First-principles data

hexagonal AlMoC2 in P-6m2, no. 187, using the AlNbC2 cell parameters | DFT-PBEsol | bulk resistivity at room temperature: 23.0 μΩ-cm
L12 scandium trialuminide | DFT-PBEsol | bulk resistivity at room temperature: 6.4 μΩ-cm
tetragonal LaIrSi3 in I4mm, no. 107, -2% biaxial strain parallel to (001) | DFT-PBEsol | bulk resistivity at room temperature: 23.2 μΩ-cm
Ba in Im-3m, +1.2% uniaxial strain along [111] | DFT-r2SCAN | bulk resistivity at room temperature: 24.9 μΩ-cm [measured: unstrained Ba (bcc, Im-3m): resistivity = 34 μΩ cm (300 K)]
hexagonal LaPt5 in P6/mmm, no. 191, using the LaZn5 cell parameters | DFT-PBEsol | bulk resistivity at room temperature: 20.4 μΩ-cm
TiAlB4 in P6/mmm | DFT-r2SCAN | bulk resistivity at room temperature: 11.4 μΩ-cm
tr3-calcium disilicide, under an applied pressure of 4 GPa | DFT-PBEsol | bulk resistivity at room temperature: 31.9 μΩ-cm [measured: CaSi2 (3-layer polytype, R-3m) at ambient pressure: resistivity = 33.2 μΩ cm (polycrystal, 273 K)]
B2 RuAl in Pm-3m | DFT-r2SCAN | bulk resistivity at room temperature: 6.9 μΩ-cm [measured: resistivity = 14.3 μΩ cm (polycrystal, 300 K, van der Pauw)]
PtRu2 in P-3m1 | DFT-PBEsol | bulk resistivity at room temperature: 9.4 μΩ-cm
cubic ScZrTcPt in F-43m, no. 216 | DFT-r2SCAN | bulk resistivity at room temperature: 11.0 μΩ-cm
cubic RhPtBe2 in Fm-3m, no. 225 | DFT-r2SCAN | bulk resistivity at room temperature: 2.8 μΩ-cm
tetragonal TiTaAl2 in I4/mmm, no. 139 | DFT-PBEsol | bulk resistivity at room temperature: 18.8 μΩ-cm
trigonal HfWN in P3m1, no. 156, using the HfWC cell parameters | DFT-r2SCAN | bulk resistivity at room temperature: 32.7 μΩ-cm
Ta in Im-3m, +1% biaxial strain in the (001) plane | DFT-r2SCAN | bulk resistivity at room temperature: 15.2 μΩ-cm [measured: unstrained Ta (Im-3m): resistivity = 12.5 μΩ cm]
B2 YZn in Pm-3m, no. 221, under uniaxial strain of +1.5% in the [001] direction | DFT-PBEsol | bulk resistivity at room temperature: 65.0 μΩ-cm [measured: unstrained YZn (β' (ordered beta-brass type), Pm-3m): resistivity = 30 μΩ cm (single crystal, 298 K, approximate value)]
cubic AgCuPt in F-43m, no. 216 | DFT-r2SCAN | bulk resistivity at room temperature: 11.7 μΩ-cm
tetragonal Li2AuIn2 in I4_1/amd, no. 141 | DFT-r2SCAN | bulk resistivity at room temperature: 15.8 μΩ-cm
hcp cadmium in P6_3/mmc, no. 194 | DFT-PBEsol | bulk resistivity at room temperature: 10.1 μΩ-cm [measured: resistivity = 7.5 μΩ cm (hcp, 293 K)]
rhombohedral TiZrVC2 in R3m, no. 160 | DFT-PBEsol | bulk resistivity at room temperature: 26.2 μΩ-cm
RhAl in P3m1 | DFT-PBEsol | bulk resistivity at room temperature: 11.6 μΩ-cm
HfNbC2 in R-3m, on the lattice of HfZrC2 | DFT-PBEsol | bulk resistivity at room temperature: 28.7 μΩ-cm
tetragonal zirconium dihydride | DFT-PBEsol | bulk resistivity at room temperature: 13.3 μΩ-cm
Nb3ZrN4 in P-6m2, on the lattice of Hf3ZrN4 | DFT-PBEsol | bulk resistivity at room temperature: 48.7 μΩ-cm
hexagonal Zr2RuN in P6_3/mmc, no. 194, using the Zr2RuC cell parameters | DFT-PBEsol | bulk resistivity at room temperature: 46.3 μΩ-cm
FeB-type TiSi in Pnma | DFT-r2SCAN | bulk resistivity at room temperature: 20.9 μΩ-cm [measured: resistivity = 63 μΩ cm (orthorhombic)]
cubic yttrium arsenide in Fm-3m, no. 225, using the ScAs cell parameters | DFT-PBEsol | bulk resistivity at room temperature: 11.5 μΩ-cm
B2 cobalt aluminide in Pm-3m, no. 221, under an applied pressure of 10 GPa | DFT-PBEsol | bulk resistivity at room temperature: 3.3 μΩ-cm [measured: CoAl (Pm-3m) at ambient pressure: resistivity = 14 μΩ cm (295 K)]
211 MAX phase vanadium aluminum carbide, under an applied pressure of 6 GPa | DFT-PBEsol | bulk resistivity at room temperature: 15.2 μΩ-cm [measured: V2AlC (211 MAX phase, P63/mmc) at ambient pressure: resistivity = 25 μΩ cm (300 K)]
hexagonal Ti2CSn in P6_3/mmc, no. 194, using the Ti2CGe cell parameters | DFT-PBEsol | bulk resistivity at room temperature: 9.4 μΩ-cm
cubic hafnium carbide in Fm-3m, no. 225, using the NbC cell parameters | DFT-PBEsol | bulk resistivity at room temperature: 9.0 μΩ-cm [measured: unstrained HfC (Fm-3m): resistivity = 37 μΩ cm (298 K)]
hexagonal HfZrN2 in P-6m2, no. 187 | DFT-r2SCAN | bulk resistivity at room temperature: 19.9 μΩ-cm
tetragonal TaCo2Al in P4/mmm, no. 123 | DFT-r2SCAN | bulk resistivity at room temperature: 17.1 μΩ-cm